MgPb$_{2}$S$_{3}$ (space group Immm, no. 71), (010) face, 11.5 Å slab
functional: r2SCAN+rVV10
computed direct gap E$_{g}$,dir: 1.852 eV

cubic perovskite SrFeO3 (space group Pm-3m)
functional: DFT (PBEsol)
D(E) averaged from about 0.4 eV below to about 0.4 eV above E$_{F}$: 0.239 states/eV per atom
spin polarization around the Fermi energy: -32.83 %
largest on-site spin moment: 2.724 μ_B
observed: ordered moment = 2.96 μB (for Fe, at 2 K, by neutron diffraction, on a single crystal)

KCoRuCl6 (space group C2)
functional: hybrid DFT (HSE06)
highest Co on-site moment magnitude within atom-centered spheres: 2.68 μ_B
highest Ru on-site moment magnitude within atom-centered spheres: 0.75 μ_B

BaGaAlTe$_{4}$ (space group P4/nbm, no. 125)
functional: r2SCAN and r2SCAN+rVV10
highest polar longitudinal optical phonon frequency: 354 cm⁻¹

Sr$_{2}$IrGa (space group R3m, no. 160)
functional: r2SCAN+rVV10
strain ε of the layer when freed from the bulk: 1.3 %
bulk interlayer spacing: 8.14 angstrom
minimum interatomic separation between neighbouring layers: 4.69 angstrom

Ce$_{5}$ThS$_{6}$ (space group C2/m, no. 12)
functional: DFT (r2SCAN)
volume: 24 Å³ per atom

Y$_{3}$Pd$_{12}$Bi (space group P4/mmm, no. 123)
functional: DFT (r2SCAN)
bulk modulus B: 140 GPa

KNa$_{2}$AlP$_{2}$ (space group Ibam, no. 72)
functional: r2SCAN+rVV10
Bader partial charge averaged over K sites: 0.75 e
Bader partial charge averaged over Na sites: 0.82 e
Bader partial charge averaged over Al sites: 2.10 e
Bader partial charge averaged over P sites: -2.24 e